| Formula | Space group | expt. | Method | Remark | ΔHf [eV/atom] |
|---|---|---|---|---|---|
| Cs3Na6SbAs2O12 | I222 | - | DFT-HSE06 | - | -1.70 |
| Ba6IrP2Br3 | C2/m | - | r²SCAN+rVV10 | - | -1.61 |
| BaRh6Ge3Si | P-6m2 | - | DFT-r2SCAN | - | -0.71 |
| NaLaTe2O8 | I-4 | - | DFT-r2SCAN | - | -1.77 |
| Ba2MnPd3As4 | P-4m2 | - | DFT-r2SCAN | - | -0.85 |
| LaIrCu | Imma | - | DFT-r2SCAN | - | -0.50 |
| Ca2Ge2Sb | P4/mbm | - | r²SCAN+rVV10 | - | -0.68 |
| delafossite YCuO2 | R-3m | - | MACE-MPA-0 (machine-learned potential) | - | -2.50 |
| CsPbErCl6 | P312 | - | r²SCAN+rVV10 | - | -2.20 |
| Cs2TaOI5 | I4mm | - | DFT-r2SCAN | - | -1.60 |
| ordered CaTiGe0.25Si0.75O5 | P1 | - | DFT-r2SCAN | - | -3.21 |
| Sc3InS6 | R3 | - | DFT-r2SCAN | - | -1.79 |
| FePd6Au | C2/m | - | DFT-r2SCAN | - | -0.12 |
| NbNi3 | Pmmn | formation enthalpy = -130 kJ/mol (by calorimetry) | MS2 | - | -0.26 |
| CeSeSI2 | C2/m | - | r²SCAN+rVV10 | - | -1.25 |
| MgCd2O3 | P-3m1 | - | HSEsol | - | -1.64 |
| EuAgScS3 | C2/m | - | DFT-r2SCAN | - | -1.75 |
| Co4Al | I4/m | - | DFT-r2SCAN | - | -0.12 |
| Zr3Cu2Zn | P4/mmm | - | DFT-r2SCAN | - | -0.17 |
| K3AgMo2O8 | P-3m1 | - | DFT-r2SCAN | - | -2.03 |
| Cs3Rb2Cl3F2 | I4/mmm | - | r²SCAN+rVV10 | - | -2.50 |
| EuIrGe3 | I4mm | - | DFT-r2SCAN | - | -0.64 |
| CoPt8 | I4/mmm | - | DFT (LDA) | doubtful: it includes the strain energy of another functional's geometry | -0.02 |
| BiSc3O7 | Cmcm | - | DFT-HSE06 | - | -2.65 |
| Co2PtGa3 | P4/mmm | - | SevenNet-0 (machine-learned potential) | doubtful: it relaxed to a cell whose proportions differ from the given one's by over 8% | -0.38 |
| NbPdS2 | P-6m2 | - | DFT-HSE06 | - | -0.96 |
| Ni3P | Pnma | Ni3P (I-4): formation enthalpy = -220 kJ/mol, or -0.57 eV/atom | DFT-r2SCAN | - | -0.42 |
| Ba3NiC4 | C2/m | - | DFT-r2SCAN | - | -0.16 |
| ZrO2 | C2/m | ZrO2 (phase not stated): formation enthalpy = -266 kcal/mol | DFT-r2SCAN | - | -3.65 |
| LaPt2Ga2 | P4/nmm | - | vdW-DF2 | doubtful: it includes the strain energy of another functional's geometry | -0.83 |
| CuZnSb2 | Amm2 | - | DFT-r2SCAN | - | 0.06 |
| Ge2Bi2Se5 | R3m | - | DFT (LDA) | - | -0.26 |